## ZnCo4Ta in F-43m
r²SCAN results
states at the Fermi level: 1.04 per eV per atom

## ScAgTlCl5 in C2/c
r²SCAN+rVV10 results
mean Bader basin volume (Tl): 30.0 Å³
mean Bader basin volume (Ag): 22.3 Å³
mean Bader basin volume (Sc): 9.7 Å³
mean Bader basin volume (Cl): 29.3 Å³

## SnAg2Ca2 in C2/c
r²SCAN results
interband ε2 (3 eV): 6.7
interband ε2 (5 eV): 4.4

## WLu6O12 in R-3, zirconium substitutional on lutetium (ZrLu)
r²SCAN with HSE06 band edges results
remark: further charges may be stable
unpaired electrons (charge +1): 0.00
unpaired electrons (charge 0): 1

## NpPa3Cs2O12 in R-3m
HSE results
calculated least direct gap: 2.72 eV
calculated band gap with spin-orbit coupling: 2.33 eV
calculated least direct gap with spin-orbit coupling: 2.33 eV

## NbFr5O4F2 in Amm2
r²SCAN+rVV10 results
energy above hull: 31 meV/atom
density: 6.64 g/cm³
formation energy with spin-orbit coupling: -2.491 eV/atom

## ordered Hf0.5Ti0.5Ru in Fm-3m
HSE results
lowest optical phonon at the zone centre (negative if imaginary): 182.0 cm⁻¹

## PtNi3Ca2 in R-3m
r²SCAN results
net magnetic moment: 0.13 μB/atom

## Hf2FeCo in P4/mmm
r²SCAN results
field gradient Vzz (Hf): -0.07 ×10²¹ V/m²
field gradient's asymmetry (Hf): 0.00
quadrupole coupling size (Hf): 5.98 MHz
highest NQR line (Hf): 1.28 MHz
field gradient Vzz (Fe): 0.83 ×10²¹ V/m²
field gradient's asymmetry (Fe): 0.00

## VCs3Te3S in Pnma, temperature: 300
Boltzmann equation in r²SCAN+rVV10 results
mean lattice thermal conductivity at 300 K by the Boltzmann equation in r2SCAN: 0.29 W/(m K)
lattice thermal conductivity in its worst direction at 300 K by the Boltzmann equation in r2SCAN: 0.28 W/(m K)
ratio of the best direction's lattice thermal conductivity to the worst's at 300 K by the Boltzmann equation in r2SCAN: 1.04
mean width of the phonons, as a share of their frequency, in r2SCAN with dispersion forces at 300 K: 4.5 %
share of the lattice thermal conductivity that is tunnelling between modes in r2SCAN with dispersion forces at 300 K: 32 %

## BaZnAlSi2 in I-4m2
r²SCAN results
formation energy: -0.29 eV/atom

## GaPtSi in R-3m
r²SCAN results
shear modulus: 18.7 GPa
Young's modulus: 53.9 GPa

## LiClO4 in Pnma
rVV10 results
lattice constant a: 8.691 Å
lattice constant b: 6.748 Å
lattice constant c: 4.823 Å
experiment: a = 8.657, b = 6.913, c = 4.832 Å (diffraction, on the paper's own axes)

## KMgSb in P4/nmm
r²SCAN+rVV10 results
rms displacement along one axis at 298 K (K): 0.145 Å
rms displacement along one axis at 298 K (Mg): 0.115 Å
rms displacement along one axis at 298 K (Sb): 0.107 Å

## rhombohedral GaLaO3 in R-3c, at 3 GPa
MS1 results
volume: 11.7 Å³/atom
experiment: GaLaO3 (R-3c) at ambient pressure: volume = 11.91 Å³/atom (diffraction)

## TaYbRa2O6 in Fm-3m
r²SCAN results
energy above hull: 0.0 meV/atom
cohesive energy: 6.31 eV/atom
density: 9.81 g/cm³
formation energy with spin-orbit coupling: -3.320 eV/atom

## GaNbTiN in P-6m2
r²SCAN results
absorption of a small sphere in water (400 to 700 nm): 13 μm²/μm³
absorption of a small sphere in water (700 to 1350 nm): 5.9 μm²/μm³

## C14H15N5O4 in P-1
r²SCAN+rVV10 results
electrons per atom (filled shells, N 2p): 3.1
band centre from the valence band top (filled shells, N 2p): -6.25 eV

## Cu2O3 in R-3c, at 300 K
r²SCAN results
lattice thermal conductivity (a): 27 W/(m K)
lattice thermal conductivity (b): 27 W/(m K)
lattice thermal conductivity (c): 31 W/(m K)

## CH3O3PPb in R-3
r²SCAN+rVV10 results
bulk modulus: 15 GPa

## tetragonal tungsten bronze Nb5Ba3O15
r²SCAN results
formation energy: -3.12 eV/atom

## Cu4Ni4Pd in I4/mmm
r²SCAN results
density of states within about 0.2 eV of the Fermi level: 0.757 states/eV per atom
spin polarisation near the Fermi level: -55.67 %
largest spin moment on one atom: 0.566 μB

## PdB2S4O16 in P-1
r²SCAN+rVV10 results
mean on site force constant (Pd): 339 N/m
mean on site force constant (B): 474 N/m
mean on site force constant (S): 1239 N/m
mean on site force constant (O): 418 N/m

## Mg3Rh3CuZn2 in P-62m
r²SCAN results
volume: 14.4 Å³/atom

## Sr6Bi3O in Cmc21
r²SCAN+rVV10 results
resistivity times mean free path along worst axis: 160 ×10⁻¹⁶ Ω m²

## FeSi-type RuSi in P213, temperature: 600, doping: 21
scattering in proportion to the density of states in r²SCAN with spin-orbit coupling results
Seebeck coefficient with 10²¹ electrons per cm³ at 600 K, with scattering in proportion to the density of states: -218 μV/K
Seebeck coefficient with 10²¹ holes per cm³ at 600 K, with scattering in proportion to the density of states: 173.2 μV/K

## ordered Hf0.2Ti0.8Se2 in P-3m1
PBEsol+DMFT results
largest lasting moment of a d shell in the paramagnet: 0.072 μB
largest instantaneous moment of a d shell: 1.463 μB
mass enhancement of the quasiparticles: 1.090

## Y4Ca in I4/m
r²SCAN results
states at the Fermi level: 0.88 per eV per atom

## IrMo in P4/mmm, (110) slab, 5.8 Å film
LDA (VWN) results
density of states within about 0.2 eV of the Fermi level: 1.229 states/eV per atom

## PdAcI in R-3m
r²SCAN+rVV10 results
nearest neighbours (Pd–Pd): 2.69 Å
nearest neighbours (Pd–Ac): 3.11 Å
nearest neighbours (Ac–I): 3.44 Å

## Al6Fe6Hf in Immm
r²SCAN results
formation energy: -0.33 eV/atom

## Pm3LaCs4Se8 in R-3m
r²SCAN+rVV10 results
electron density of states mass: 1.1 m_e
effective density of conduction states at 300 K: 2.8e+19 per cm³
distance to the next conduction band: 0.00 eV
hole mass: 0.85 m_e
hole density of states mass: 1.7 m_e
effective density of valence states at 300 K: 5.4e+19 per cm³